DFT results

orthorhombic Au4Li3 [Immm] was studied in PBEsol (remark: without LO-TO splitting), where its highest Γ-point phonon frequency equals 376 cm^-1.
Within LDA, tetragonal Au4ZrS4 [I-42m] (remark: without LO-TO splitting) is found to have a highest Γ-point phonon frequency of 379 cm^-1.
Within HSE06, tetragonal La2Rh4GaAl3 [P-4m2] (remark: without LO-TO splitting) is found to have a highest Γ-point phonon frequency of 345 cm^-1.
Within PET-OMAD-S (machine-learned potential), hexagonal KBeP [P63/mmc] (remark: without LO-TO splitting) is found to have a highest Γ-point phonon frequency of 603 cm^-1.
triclinic In2AlGaSe4 [P1] was studied in PBEsol (remark: without LO-TO splitting), where its highest Γ-point phonon frequency equals 365 cm^-1.
Within rVV10, beta-InSe [P63/mmc] (+2% uniaxial strain along [1-100], other dimensions held) (remark: without LO-TO splitting) is found to have a highest Γ-point phonon frequency of 207 cm^-1. Experimentally, unstrained InSe (P63/mmc) has a highest zone-centre phonon of 226.7 cm⁻¹ (single crystal, Raman).
Within PBEsol, MgAuSb [F-43m] (+2% biaxial strain in the (001) plane, other dimensions held) (remark: without LO-TO splitting) is found to have a highest Γ-point phonon frequency of 187 cm^-1.
tetragonal Mn2Co4AlGe [P4/mmm] was studied in PET-OMat-S (machine-learned potential) (remark: without LO-TO splitting), where its highest Γ-point phonon frequency equals 361 cm^-1.
tetragonal Si5C3Ge2 [I-4m2] (under biaxial strain of +1.6% in the (001) plane, other dimensions fixed) was studied in PET-OMAD-S (machine-learned potential) (remark: without LO-TO splitting), where its highest Γ-point phonon frequency equals 695 cm^-1.
KN3H [P1] was studied in HSE06 (remark: without LO-TO splitting), where its highest Γ-point phonon frequency equals 3597 cm^-1.
Within PBEsol, tetragonal NiAu4Ag [P4/mmm] (+1.5% [100]/[001] shear strain) (remark: without LO-TO splitting) is found to have a highest Γ-point phonon frequency of 221 cm^-1.
Within HSE06, monoclinic MgAg2Al2 [C2/m] ((001) plane strained biaxially by +1.2%) (remark: without LO-TO splitting) is found to have a highest Γ-point phonon frequency of 311 cm^-1.